First-principles data

[r2SCAN+rVV10] TlSrGeCl5 [C2/c]: ⟨V_Bader⟩(Tl) = 32.8 Å^3, ⟨V_Bader⟩(Sr) = 19.2 Å^3, ⟨V_Bader⟩(Ge) = 19.1 Å^3, ⟨V_Bader⟩(Cl) = 33.3 Å^3
[r²SCAN] NbMn4Ir [No. 216]: magnitude of the Mn quadrupole coupling constant = 11.0 MHz, maximum manganese nuclear quadrupole resonance (NQR) frequency = 3.23 MHz
[r²SCAN] Sc2Mg2Ag2CdTl [No. 115]: volume per atom = 20.2 Å3/atom
[r²SCAN] Sr2MgF6 [No. 139]: number of electrons in occupied 2p states per F atom = 5.8, centre of gravity of the occupied F 2p states with respect to the top of the valence band = -1.22 eV
[revPBE] aragonite (calcium carbonate): ε_∞ = 2.79 [experiment: CaCO3 (R-3c): electronic permittivity 2.17 (along c, infrared reflectance)]
[r²SCAN] YSc2IrO8 [Cmmm]: maximum integrated spin magnetization within an atomic sphere = 0.76 Bohr magnetons
[r2SCAN+rVV10] Tl2Se (thallium(I) selenide) [No. 164]: enthalpy of formation = -0.41 eV per atom [experiment: Tl2Se (phase not stated): formation enthalpy -22.12 kcal/mol (298 K)]
[r²SCAN] CsNp(PO4)2 [P-3], at 300 K: frequency at 50% cumulative lattice thermal conductivity for 100 nm grains = 43 cm⁻¹
[r²SCAN] Sc6Se5S [No. 12]: N_3d(E_F) of Sc in states/(eV·Sc atom) = 0.22, N_4p(E_F) of Se in states/(eV·Se atom) = 0.016, N_3p(E_F) of S in states/(eV·S atom) = 0.006
[r2SCAN+rVV10] PbC12N4H10Br2 [P-1]: elastic tensor component C45 = -6.0 GPa, elastic tensor component C46 = 5.6 GPa, elastic tensor component C56 = -1.0 GPa
[HISS] Y2PtCu4Ga3 [No. 115], neutral antisite Ga on the Y sublattice (Ga_Y), supercell size: 30 atoms: electronic density of states near the Fermi level (within about 0.4 eV) = 0.363 states/eV per atom
[HSE06] C8H13BaCoNO10 [P-1]: largest sphere-integrated Co moment magnitude = 2.58 Bohr magnetons
[r2SCAN+U] inverse trirutile Cr2WO6: mean free path at which the normalized cumulative κ_ph reaches 0.5 at 300 K in r²SCAN+U BTE calculations = 154.9 nm, four-phonon contribution to the total scattering rate of heat-carrying phonons at 300 K (BTE, r2SCAN+U) = 3.0 %
[r²SCAN] Tl3GeTe3 [No. 2]: enthalpy of formation = -0.31 eV per atom
[r²SCAN] Ti3MoMn6Al2 [P3m1]: ρ_calc = 6.05 g/cm3, E_coh per atom = 4.02 eV per atom, density of states at the Fermi level = 0.77 per eV per atom
[r2SCAN+U] K2NaCo(NO2)6 [Fm-3]: electric field gradient (EFG) V_zz at potassium nuclei = 0.00 ×10²¹ V/m², electric field gradient (EFG) V_zz at sodium nuclei = 0.00 ×10²¹ V/m², electric field gradient (EFG) V_zz at cobalt nuclei = 0.00 ×10²¹ V/m², electric field gradient (EFG) V_zz at nitrogen nuclei = -7.89 ×10²¹ V/m², (V_xx − V_yy)/V_zz at the N site = 0.30, magnitude of the N quadrupole coupling constant = 3.90 MHz
[HSE06] Y2Ag2HfZrS8 [No. 12]: volume per atom = 23.6 Å3/atom
[HSE06] CuCdO2 [No. 13]: volume per atom = 11.7 Å3/atom
[r2SCAN shifted to the HSE06 gap] CsGaCr2O8 [P-3m1]: long-wavelength refractive index = 1.94, ε_∞ = 3.77, refractive index at 589 nm = 2.02, long-wavelength birefringence = 0.012, Δn(589 nm) = 0.008, Abbe number V_d = 16
[SCAN] Mo2GaC [No. 187]: enthalpy of formation = -0.05 eV per atom
[r²SCAN] SmMoO4Cl [No. 12]: volume per atom = 18.1 Å3/atom
[r2SCAN+D3(BJ)-ATM] LiBF4 (lithium tetrafluoroborate) [No. 63]: enthalpy of formation = -3.18 eV per atom [experiment: LiBF4 (P3121): formation enthalpy -1876 kJ/mol, or -3.241 eV/atom (298 K)]
[r²SCAN] CdAl2Se4 (cadmium aluminum selenide) [No. 66] (remark: without LO-TO splitting): highest Γ-point phonon frequency = 425 cm⁻¹
[r²SCAN] Ti4Mo2C3P3 [No. 15]: elastic tensor component C11 = 367 GPa, elastic tensor component C12 = 114 GPa, elastic tensor component C13 = 149 GPa, elastic tensor component C22 = 363 GPa, elastic tensor component C23 = 150 GPa, elastic tensor component C33 = 387 GPa
[r2SCAN + spin-orbit coupling] InSbSe [Pm], electrons: thermoelectric power (TEP) at 900 K with doping of 1e+18 per cubic centimetre = -563 uV/K, thermoelectric power (TEP) at 900 K with doping of 1e+19 per cubic centimetre = -377 uV/K, thermoelectric power (TEP) at 900 K with doping of 1e+20 per cubic centimetre = -212 uV/K, thermoelectric power (TEP) at 900 K with doping of 1e+21 per cubic centimetre = -104 uV/K
[r²SCAN] EuNi2P2 [No. 139]: reflectance at 450 nm = 44 %, reflectance at 550 nm = 46 %, reflectance at 633 nm = 47 %, reflectance at 650 nm = 47 %
[r2SCAN+U] Pb2InNpBr8 [P2/m]: enthalpy of formation = -1.28 eV per atom
[r²SCAN] LiLu2S3 [No. 71]: NN Lu–S separation = 2.65 Å, NN Li–S separation = 2.66 Å
[r²SCAN] NiRuAs4 [No. 10]: local magnetic moment on Ru = 0.30 Bohr magnetons
[r²SCAN] Ba2SrCaAu [No. 123]: average Bader charge of Ba = 0.94 e, average Bader charge of Sr = 1.02 e, average Bader charge of Ca = -1.00 e, average Bader charge of Au = -1.89 e
[PBEsol] BeMg3S2Te2 [R3m] (remark: without LO-TO splitting): highest Γ-point phonon frequency = 570 cm⁻¹
[LDA] hcp Ag [P63/mmc], Li substituting for Ag, 6.25% Li: electronic density of states near the Fermi level (within about 0.4 eV) = 0.291 states/eV per atom